Within r²SCAN+rVV10, orthorhombic Na2MnTe2 [Ibam] is found to have a heat capacity C_v at 50 K of 56.0 J/(mol K), a heat capacity C_v at 100 K of 96.0 J/(mol K), a heat capacity C_v at 200 K of 116.0 J/(mol K), a heat capacity C_v at 298 K of 120.5 J/(mol K), a heat capacity C_v at 600 K of 123.5 J/(mol K) and a heat capacity C_v at 1000 K of 124.5 J/(mol K).
Within r²SCAN, tetragonal NbVCo2 [P4/mmm] is found to have an E above hull of 26 meV/atom, an atomization energy per atom of 5.25 eV per atom, a total DOS at the Fermi energy of 0.46 per eV per atom, a Sommerfeld parameter γ from the bare DOS at E_F of 4.36 mJ/(mol K²) and a ρ of 8.14 g/cc.
Within r²SCAN, harmonic, hexagonal ScAl2CON [P63mc] is found to have a first phonon band gap edge ratio from r2SCAN (upper/lower, 1 when there is no gap) of 1, a DFT-r2SCAN zero point energy of 85.6 meV/atom and an entropy of lattice vibrations at 298 K at the r2SCAN level of 74.4 J/(mol K).
Within r²SCAN, quasi-harmonic to first order, at constant pressure, with the electrons' part, if any, ZrO2 [Pca21] is found to have a constant-pressure heat capacity C_p at 300 K computed with the r2SCAN functional of 57.3 J/(mol K). Experiment gives ZrO2 (P21/c) a heat capacity of 56.19 J/(mol K) (298.15 K, evaluated compilation).